| compound | space group | case | method | remark | result | measured |
|---|---|---|---|---|---|---|
| Fe4Sb4Ta3Ti | P-43m | - | r2SCAN meta-GGA | - | G-modulus 89 GPa; elastic modulus 228 GPa | - |
| HgWCl4 | P-1 | - | r2SCAN+U+rVV10 | - | conduction-band density-of-states effective mass 4.2 m₀; N_C (300 K) 2.1e+20 cm^-3; gap to the next-higher conduction band in the same spin channel 0.04 eV; effective mass of holes 3.6 m₀; hole DOS effective mass 5.4 m₀; VB effective density of states at room temperature 3.1e+20 cm^-3 | - |
| VZn3 | Cmcm | - | r2SCAN meta-GGA | - | mass density 7.350 g/cm3; mean distance to the closest neighbouring atom 2.579 Å; a-axis length 5.421 Å; unit-cell parameter b 9.629 Å; c lattice constant 4.277 Å; shortest interatomic distance involving Zn 2.580 Å | - |
| Hf2Ga3 on 4H-SiC(000-1) | - | - | r2SCAN meta-GGA | - | interfacial energy σ 1.58 J/m^2 | - |
| B2InNb2 | Cmmm | - | r2SCAN meta-GGA | - | ΔH_f -0.5 eV per atom | - |
| BiMnO4 | I4_1/a | - | HSE06 hybrid DFT | - | computed minimum direct band gap 2.19 eV; bandgap calculated with spin–orbit coupling (SOC) 2.06 eV | - |
| F6KLiRh | P312 | - | r2SCAN meta-GGA | - | effective mass of electrons 16.00 m₀ | - |
| Al7AuCu16In8S32 | P-4 | - | r2SCANh | - | cell volume per atom 20 Å^3/atom | - |
| amorphous Sn–Ga–In–O (19.5 at.% Sn, 8.7 at.% Ga, 7.9 at.% In and 63.9 at.% O) | - | - | r2SCAN with HSE06's shift | a learned potential made the glass | n (λ = 633 nm) 2.048 | - |
| CuGdSSrTe2 | Cmcm | - | r2SCAN+rVV10 shifted to the HSE06 gap | - | long-wavelength refractive index 2.82; electronic contribution to the dielectric constant 7.98; 589 nm refractive index 3.12; optical birefringence (λ → ∞) 0.088; Δn(589 nm) 0.333; E_onset (direct absorption, α = 1/μm) 1.72 eV | - |
| Al2Au3NiZr2 | P3m1 | - | r2SCAN meta-GGA | - | N(E_F) including spin-orbit coupling 0.44 per eV per atom | - |
| Bi2CsCuS4 | Cmc2_1 | - | r2SCAN+rVV10 | - | average phonon frequency of the Cs atoms 66 cm^-1; average phonon frequency of the Bi atoms 72 cm^-1; average phonon frequency of the Cu atoms 108 cm^-1; average phonon frequency of the S atoms 196 cm^-1 | - |
| NiGa2Se4 | P-3m1 | at 300 K | r2SCAN+rVV10 | - | median v_g (heat carriers, highest-κ direction) 1.8 km/s; τ_median of heat carriers along the axis of largest κ 21 ps | - |
| beta-molybdenum digermanide | I4/mmm | uniaxially strained by -0.8% along [001] | r2SCAN+D3(BJ) | - | cell volume per atom 15 Å^3/atom | unstrained MoGe2 (Pnma): volume = 15.65 Å³/atom (diffraction) |
| CuNiO12V4 | C2 | calculated at 300 K | r2SCAN+U | - | median MFP of heat-carrying phonons 9.4 nm; v_median of heat-carrying phonons 2.6 km/s; κ-weighted median phonon relaxation time 3.4 ps | - |
| Sr3ScTi2O9 | P-3m1 | - | r2SCAN meta-GGA | - | bulk modulus B 163 GPa | - |
| NaTa3O8 | Ibam | interstitial Na | HSE06 hybrid DFT | - | (+/0) CTL above the VBM 4.22 eV; (+/0) CTL below the CBM 0.01 eV | - |
| YAuAl4Si2 | R-3m | - | r2SCAN meta-GGA | - | number of electrons in occupied 4d states per Y atom 2.1; mean energy of the filled yttrium 4d states measured from the Fermi level -2.95 eV; number of electrons in occupied 5d states per Au atom 9.5; mean energy of the filled gold 5d states measured from the Fermi level -6.82 eV; number of electrons in occupied 3p states per Al atom 2.1; mean energy of the filled aluminum 3p states measured from the Fermi level -4.51 eV | - |
| TiAl deposited on Si(100) | - | - | r2SCAN with HSE06 band edges | this method failed its lab check | Schottky barrier height for electrons 0.30 eV; Schottky barrier height for holes 0.82 eV | - |
| Mg3SnZn8 | P3m1 | - | r2SCAN meta-GGA | - | average QTAIM atomic volume of Mg 6.7 Å^3; average QTAIM atomic volume of Zn 19.2 Å^3; average QTAIM atomic volume of Sn 26.1 Å^3 | - |
| Ca2Ge7O16 | P-4b2 | point defect La_Ca, at the allowed chemical potentials that minimize its formation energy | r2SCAN with HSE06 band edges | further charges may be stable | formation energy with the Fermi level at midgap -0.59 eV | - |
| Ba2Ca3Sn4 | P21/c | - | r2SCAN meta-GGA | - | electronic DOS at the Fermi energy 0.89 per eV per atom | - |
| NaO3RbSe | P-3m1 | - | r2SCAN shifted to the HSE06 gap | - | ordinary-ray index of refraction at a wavelength of 589 nm 1.76; refractive index along the c axis at 589 nm 1.63 | - |
| amorphous In5Se95 | - | - | r2SCAN+rVV10 | a learned potential made the glass | harmonic lattice specific heat C_V at 500 K 0.304 J/g·K; harmonic lattice specific heat C_V at 600 K 0.305 J/g·K | - |